{"formula": "RbPbCl3", "sg": "R-3c", "xc": "DD-RSH-CAM", "calculated band gap [eV]": 4.42}
{"formula": "Pb2V2O5(SeO3)2", "sg": "P-1", "experiment": "Pb2V2O5(SeO3)2 (triclinic): band gap = 2.39 eV", "xc": "r2SCANh", "calculated band gap [eV]": 3.46}
{"formula": "MgMnVF6", "sg": "P42nm", "xc": "DFT-HSE06", "calculated band gap [eV]": 3.40}
{"formula": "Ba2UZrO6", "sg": "C2/m", "xc": "DFT-HSE06", "calculated band gap [eV]": 2.41}
{"formula": "Li3Ba2NbN4", "sg": "C2/c", "xc": "r2SCANh", "calculated band gap [eV]": 3.45}
{"formula": "AsTeS3", "sg": "P21/c", "xc": "DFT-HSE06", "calculated band gap [eV]": 0.44}
{"formula": "MgLiN", "sg": "P42/mmc", "experiment": "MgLiN (alloy, Fm-3m): band gap = 3.3 eV", "xc": "DFT-HSE06", "calculated band gap [eV]": 1.89}
{"formula": "AlPS4", "sg": "I-4", "case": "biaxial ε∥ = -2%, (001) plane", "xc": "DFT-HSE06", "calculated band gap [eV]": 3.49}
{"formula": "WSbBi", "sg": "I4/mmm", "case": "uniaxial [001] strain of -0.8%", "xc": "rev-vdW-DF2", "calculated band gap [eV]": 0.00}
{"formula": "Na3BiV2O8", "sg": "P21/c", "xc": "DFT-r2SCAN", "calculated band gap [eV]": 3.05}
{"formula": "Sr3OSe2", "sg": "P-3m1", "case": "same cell size and shape as Sr3OS2", "xc": "DFT-PBEsol", "calculated band gap [eV]": 1.67}
{"formula": "Y3Ir2Au", "sg": "P4/mmm", "xc": "DFT-PBEsol", "calculated band gap [eV]": 0.00}